First-principles data

GeSb₂Te₄ (GST-124), 2D sheet, parallel-stacked bilayer, Te on top of Te by rev-vdW-DF2 -> cell parameter a 4.238 Å, average nearest-neighbor distance ⟨d_NN⟩ 2.982 Å, thickness between the outermost atoms 26.17 Å, spacing d between monolayer centers in the bilayer 15.03 Å
body-centered cubic niobium metal, at a pressure of 4 GPa by GGA-PBEsol -> cell parameter a 3.248 Å, ρ_calc 9.004 g/cc, average nearest-neighbor distance ⟨d_NN⟩ 2.813 Å, shortest Nb–X distance (X in the first shell) 2.813 Å, d_max from Nb to its first coordination shell 2.813 Å, volume change -2.037 %; vs measured: Nb (body-centred cubic, Im-3m) at ambient pressure: a = 3.3 Å (300 K, X-ray diffraction); Nb (cubic, Im-3m) at ambient pressure: density 8.57 g/cm³ (298 K)
monoclinic WO3 in P21/c by r²SCAN -> cell parameter a 7.571 Å, unit-cell parameter b 7.349 Å, lattice parameter c 7.759 Å; vs measured: a = 7.297, b = 7.528, c = 7.68 Å (monoclinic, powder, P21/n setting, XRD Rietveld refinement, on the paper's own axes)
Ga₃P₂As in P3m1, No. 156 by GGA-PBEsol -> cell parameter a 3.896 Å, lattice parameter c 9.543 Å, ρ_calc 4.581 g/cc, average nearest-neighbor distance ⟨d_NN⟩ 2.367 Å, shortest nearest-neighbor distance 2.351 Å
W₂MoN₃ in P3m1, No. 156, substitutional Sb on the Mo site (Sb(Mo)) (site 2 of 2), 1-in-8 replacement by GGA-PBE -> cell parameter a 2.949 Å, lattice parameter c 19.21 Å, mean dopant–neighbour distance over the 4 closest atoms 2.420 Å, atomic volume change ΔΩ/Ω_0 1.730 %
MnP-type ZrTe in Pnma by GGA-PBE -> cell parameter a 7.411 Å, unit-cell parameter b 3.784 Å, lattice parameter c 7.004 Å, ρ_calc 7.399 g/cc, average nearest-neighbor distance ⟨d_NN⟩ 2.880 Å, shortest Zr–X distance (X in the first shell) 2.880 Å; vs measured: a = 7.391, b = 3.772, c = 6.943 Å (293 K, diffraction, on the paper's own axes)
AlInGa₂S₆ in R3, No. 146, +1.5% [112̄0] uniaxial strain by LDA -> cell parameter a 6.168 Å, lattice parameter c 16.60 Å, ρ_calc 4.270 g/cc, average nearest-neighbor distance ⟨d_NN⟩ 2.390 Å, shortest In–X distance (X in the first shell) 2.500 Å, d_max from In to its first coordination shell 2.695 Å
Na₂PtH₄ in I4/mmm, No. 139, biaxially strained by +2% in the (001) plane by GGA-PBEsol -> cell parameter a 5.296 Å, lattice parameter c 6.573 Å, ρ_calc 4.415 g/cc, average nearest-neighbor distance ⟨d_NN⟩ 1.893 Å, shortest Na–X distance (X in the first shell) 2.501 Å, d_max from Na to its first coordination shell 2.501 Å; vs measured: unstrained Na2PtH4 (I4/mmm): a = 5.274, c = 6.788 Å (powder diffraction)
LaAl₂Ge₂ in P3̄m1, No. 164, +2% [0001] uniaxial strain by GGA-PBEsol -> cell parameter a 4.250 Å, lattice parameter c 7.070 Å, ρ_calc 5.077 g/cc, average nearest-neighbor distance ⟨d_NN⟩ 2.656 Å, shortest La–X distance (X in the first shell) 3.107 Å, d_max from La to its first coordination shell 3.107 Å; vs measured: unstrained LaAl2Ge2 (P-3m1): a = 4.297, c = 7.013 Å (diffraction)
VCr2Se2Te4, sheet by GGA-PBEsol -> cell parameter a 3.452 Å, unit-cell parameter b 18.08 Å, average nearest-neighbor distance ⟨d_NN⟩ 2.522 Å, thickness between the outermost atoms 3.627 Å, average distance from Se to its 3 nearest neighbors 2.438 Å
3C-SiC in F-43m by GGA-PBEsol -> cell parameter a 4.364 Å, ρ_calc 3.204 g/cc, average nearest-neighbor distance ⟨d_NN⟩ 1.890 Å, shortest Si–X distance (X in the first shell) 1.890 Å, d_max from Si to its first coordination shell 1.890 Å; vs measured: a = 4.36 Å (3C, 300 K), density 3.21 g/cm³ (β (3C), 293 K)
HfSiC2 in P-4m2, +1% biaxial strain in the (001) plane by r²SCAN -> cell parameter a 3.333 Å, lattice parameter c 4.750 Å, ρ_calc 7.256 g/cc, average nearest-neighbor distance ⟨d_NN⟩ 2.005 Å, shortest Si–X distance (X in the first shell) 1.959 Å, d_max from Si to its first coordination shell 1.959 Å
CaCd₂P₂ in P3̄m1, No. 164, biaxially strained by +1.2% in the (0001) plane by GGA-PBEsol -> cell parameter a 4.303 Å, lattice parameter c 6.873 Å, ρ_calc 4.925 g/cc, average nearest-neighbor distance ⟨d_NN⟩ 2.693 Å, shortest P–X distance (X in the first shell) 2.622 Å, d_max from P to its first coordination shell 2.976 Å; vs measured: unstrained CaCd2P2 (CaAl2Si2 type, P-3m1): density 4.87 g/cm³ (X-ray density, X-ray diffraction); unstrained CaCd2P2 (P-3m1): a = 4.277, c = 7.031 Å (diffraction)
TiPtTe₄ in P2/m, No. 10, at a pressure of 4 GPa by PBE+D3(BJ) -> cell parameter a 5.681 Å, unit-cell parameter b 3.851 Å, lattice parameter c 6.539 Å, ρ_calc 8.748 g/cc, average nearest-neighbor distance ⟨d_NN⟩ 2.698 Å, shortest Pt–X distance (X in the first shell) 2.670 Å
LiF (lithium fluoride) in Fm3̄m, No. 225, at a pressure of 15 GPa by GGA-PBEsol -> cell parameter a 3.811 Å, ρ_calc 3.112 g/cc, average nearest-neighbor distance ⟨d_NN⟩ 1.906 Å, shortest F–X distance (X in the first shell) 1.906 Å, d_max from F to its first coordination shell 1.906 Å, volume change -13.69 %; vs measured: LiF (Fm-3m) at ambient pressure: a = 4.026 Å, density 2.639 g/cm³ (single crystal, 298 K)
NiAs-type ScTe in P63/mmc by GGA-PBEsol -> cell parameter a 4.035 Å, lattice parameter c 6.961 Å, ρ_calc 5.840 g/cc, average nearest-neighbor distance ⟨d_NN⟩ 2.908 Å; vs measured: a = 4.12, c = 6.748 Å (NiAs type), density 5.65 g/cm³ (hexagonal, 298 K)
cristobalite-type boron orthophosphate in I4̄, No. 82, biaxially strained by +1.5% in the (001) plane by r²SCAN -> cell parameter a 4.419 Å, lattice parameter c 6.606 Å, ρ_calc 2.723 g/cc, average nearest-neighbor distance ⟨d_NN⟩ 1.475 Å, shortest O–X distance (X in the first shell) 1.465 Å, strain component in the direction normal to (001) -0.831 %; vs measured: unstrained BPO4 (I-4): density 2.81 g/cm³; unstrained BPO4 (high-cristobalite type, I-4): a = 4.332, c = 6.64 Å (X-ray diffraction)
Cs₂GeF₆ (caesium hexafluorogermanate) in Fm3̄m, No. 225 by r²SCAN -> cell parameter a 8.958 Å, ρ_calc 4.180 g/cc, average nearest-neighbor distance ⟨d_NN⟩ 2.121 Å; vs measured: a = 9.021 Å (I1_1), density 4.1 g/cm³ (298 K)
B1 lanthanum monotelluride by GGA-PBEsol -> cell parameter a 6.391 Å, ρ_calc 6.781 g/cc, average nearest-neighbor distance ⟨d_NN⟩ 3.195 Å, shortest La–X distance (X in the first shell) 3.195 Å, d_max from La to its first coordination shell 3.195 Å; vs measured: a = 6.436 Å (diffraction), density 6.68 g/cm³ (cubic, theoretical density)
Co₃PdB₂ in Fmm2, No. 42, spin-restricted by GGA-PBEsol -> cell parameter a 4.286 Å, unit-cell parameter b 7.163 Å, lattice parameter c 7.137 Å, ρ_calc 9.242 g/cc, average nearest-neighbor distance ⟨d_NN⟩ 2.131 Å
YScTi₂O₇ in C2, No. 5, +1% [100] uniaxial strain by GGA-PBEsol -> cell parameter a 6.577 Å, unit-cell parameter b 9.029 Å, lattice parameter c 5.167 Å, ρ_calc 3.755 g/cc, average nearest-neighbor distance ⟨d_NN⟩ 1.887 Å, shortest Sc–X distance (X in the first shell) 2.078 Å
In₅PAs₄ in Cm, No. 8 by r²SCAN -> cell parameter a 14.23 Å, unit-cell parameter b 4.294 Å, lattice parameter c 10.51 Å, β (conventional cell) 119.5 deg
LuAuGe in P63mc by GGA-PBEsol -> cell parameter a 4.381 Å, lattice parameter c 7.023 Å, ρ_calc 12.65 g/cc, average nearest-neighbor distance ⟨d_NN⟩ 2.706 Å; vs measured: a = 4.378, c = 7.114 Å (X-ray diffraction)
HfNbCN in P3m1 by GGA-PBEsol -> cell parameter a 3.103 Å, lattice parameter c 5.388 Å, ρ_calc 10.99 g/cc, average nearest-neighbor distance ⟨d_NN⟩ 2.221 Å